Calculated properties

When AgPt2Si4 in R-3m, no. 166 is calculated with r2SCAN, the reflectivity (450 nm) is 41 %, the reflectivity (550 nm) is 50 %, the reflectivity (633 nm) is 55 % and the reflectivity (650 nm) is 57 %. We ran r²SCAN and HSE06 on Fe2Sr2OSe2F2 in I4/mmm, no. 139 and found that its ε(0) is 15.1. When a LaPt2(111) (Fd-3m)/ZnO2H2(010) (P2_12_12_1) stack is calculated with r²SCAN+rVV10 with HSE06 band edges (remark: this method failed a lab check: a barrier's change between two metals on one substrate), the barrier height Φ_Bn is 0.25 eV and the barrier height Φ_Bp is 4.67 eV. When Ni6O7 in P-1, no. 2 (for T = 300 K) is calculated with r²SCAN+U, the phonon frequency below which 50% of the heat is carried for a grain size of 100 nm is 100 cm⁻¹ and the phonon frequency below which 90% of the heat is carried for a grain size of 100 nm is 207 cm⁻¹. When CuKF5 in Imma, no. 74 is calculated with r2SCAN, the formation energy per atom is -1.88 eV atom⁻¹. When strontium incorporated on the calcium sublattice in TaCaAs2 in R-3m, no. 166 (site fraction 1/7) is calculated with HSE12s, the density of states within about 0.4 eV of the Fermi energy is 0.350 states/eV per atom. When CaGa2P2 in P63/mmc is calculated with GW (G0W0@r²SCAN), the calculated E_gap is 1.02 eV. We ran MACE-MPA-0 (machine-learned potential) on PtMo3NbTa3 in Pmmm, no. 47 and found that its G_VRH is 89.09 GPa, its Hill-averaged Young's modulus is 239.6 GPa, its highest phonon frequency at q = 0 for the cell used in the calculation is 237.2 cm⁻¹, its enthalpy of mixing ΔH_mix from the Pmmm end members Nb4Mo3Pt and Ta4Mo3Pt is 1.948 meV/atom, its VRH Poisson's ratio is 0.345 and its longitudinal sound velocity v_l (polycrystalline) is 5.227 km/s. We ran HSE06 on Al vacancy in amorphous Al2O3 (mean over sites) (remark: this method missed its lab check; a learned potential made the glass) and found that its vertical transition level (-2 → -3) relative to the valence band maximum is 4.37 eV, its vertical (Franck–Condon) -2 → -3 transition level below the CBM is 1.10 eV, its vertical transition level (-3 → -2) relative to the valence band maximum is 1.11 eV and its vertical (Franck–Condon) -3 → -2 transition level below the CBM is 4.44 eV. We ran r²SCAN+rVV10 on CH2N4O in P41212 and found that its number of electrons in occupied 2p states per N atom is 3.4 and its VBM-referenced center of mass of the occupied N 2p partial DOS is -5.09 eV. When C 1s core electrons in gamma-molybdenum monocarbide in P-6m2, no. 187 is calculated with HSE06, the core-level binding energy referenced to the Fermi level is 281.90 eV. We ran the Boltzmann equation for a metal (r²SCAN, scaled by Ziman's formula, with PBEsol's spin-orbit correction) on Hf3CN2 in Immm, no. 71 and found that its phonon-limited electrical resistivity at 77 K from the Ziman formula is 1.38 μΩ cm. We ran r²SCAN+U and HSE06 on CoTi3Sn2(PO4)6 in P1 (remark: signs depend on the cell's orientation) and found that its piezoelectric tensor component e21 is 0.04 C/m2, its piezoelectric tensor component e22 is -0.03 C/m2, its piezoelectric tensor component e23 is 0.00 C/m2, its piezoelectric tensor component e24 is -0.24 C/m2, its piezoelectric tensor component e25 is -0.01 C/m2 and its piezoelectric tensor component e26 is 0.01 C/m2. We ran r²SCAN+rVV10 with HSE06 band edges on N on Te's site in Mg3TeSe2 in Cc (remark: further charges may be stable) and found that its E_ZPL (electron capture, initial charge 0) is 2.50 eV, its lattice relaxation energy for electron capture by the 0 charge state is 0.53 eV, its average phonon energy ⟨ħω⟩ for electron trapping at a defect of charge 0 is 24 meV, its lower limit of the Huang-Rhys parameter for electron capture at q = 0 is 21.9, its classical energy barrier to non-radiative electron capture by the defect in charge state 0 is 1.84 eV and its luminescence peak if a centre of charge 0 captures an electron radiatively is 1.97 eV. When silicon incorporated on the aluminum sublattice in AlPS4 (aluminum thiophosphate) in P-42c, no. 112 is calculated with r²SCAN+rVV10 with HSE06 band edges, the (+/0) level relative to the valence band maximum is 2.25 eV, the (+/0) level's depth below the conduction band minimum is 1.48 eV, the (0/-) level relative to the valence band maximum is 3.22 eV and the (0/-) level's depth below the conduction band minimum is 0.50 eV. We ran r²SCAN+U on Mn2PaO6 in I4/mmm and found that its plasma frequency is 3.26 eV, its root-mean-square Fermi velocity is 5.20 ×10⁵ m/s, its product of electrical resistivity ρ and carrier mean free path λ is 31.2 ×10⁻¹⁶ Ω m², its lowest Drude plasma frequency is 0.19 eV, its plasma frequency along the direction where it is highest is 3.98 eV and its resistivity × MFP along the best axis is 20.9 ×10⁻¹⁶ Ω m². We ran r²SCAN+rVV10 on HfIn3Y3Se8 in R-3m, no. 166 (for T = 300 K) and found that its median free path of the heat carriers is 5.3 nm, its κ-weighted median phonon speed is 1.6 km/s and its median heat-carrier lifetime is 3.9 ps. When PuO2H2Br in P2_1/m, no. 11 is calculated with r2SCAN, the formation energy relative to the convex hull is 0.0 meV/atom, the cohesive energy (E_coh) is 4.52 eV atom⁻¹, the crystal density is 7.35 g/cm^3 and the formation energy per atom including spin-orbit coupling is -2.012 eV atom⁻¹. We ran r2SCAN on RbCdBr3 (rubidium cadmium bromide) in Pnma, no. 62 and found that its magnetization M is 0.00 μB/atom. When SnScTlCl6 in P312, no. 149 is calculated with r²SCAN+rVV10, the number of electrons in occupied 5p states per Sn atom is 1.3, the number of electrons in occupied 3p states per Cl atom is 5.4 and the VBM-referenced center of mass of the occupied Cl 3p partial DOS is -2.58 eV. When Pt2Mg in Cmcm, no. 63 is calculated with r2SCAN, the electronic DOS at the Fermi energy is 0.44 per eV per atom. When the copper vacancy in delafossite copper indium oxide (at the defect's most favorable μ limit) is calculated with r²SCAN with HSE06 band edges, the defect formation energy of the 0 charge state for E_F at the valence band edge is 2.09 eV and the defect formation energy of the -1 charge state for E_F at the valence band edge is 2.20 eV. Measurements on MgSc2Se4 (Fd-3m) find a = 11.128 Å (powder X-ray diffraction). When spinel MgSc2Se4 in Fd-3m, no. 227 is calculated with r2SCAN, the crystal density is 4.095 g/cm^3, the mean NN distance is 2.607 Å, the lattice parameter a is 11.17 Å and the ⟨d⟩ from the Mg site to its 4 NNs is 2.566 Å. When cerium incorporated on the lithium sublattice in Li3BO3 (lithium orthoborate) in P2_1/c, no. 14 (4e position (0.01, 0.23, 0.48), grown under conditions most conducive to this defect) is calculated with r²SCAN with HSE06 band edges (remark: further charges may be stable), the defect formation energy of the +3 charge state for E_F at the valence band edge is -6.17 eV, the defect formation energy of the +2 charge state for E_F at the valence band edge is -5.04 eV, the defect formation energy of the +1 charge state for E_F at the valence band edge is -0.40 eV, the defect formation energy of the 0 charge state for E_F at the valence band edge is 4.79 eV, the defect formation energy of the -1 charge state for E_F at the valence band edge is 11.21 eV and the defect formation energy of the -2 charge state for E_F at the valence band edge is 17.45 eV.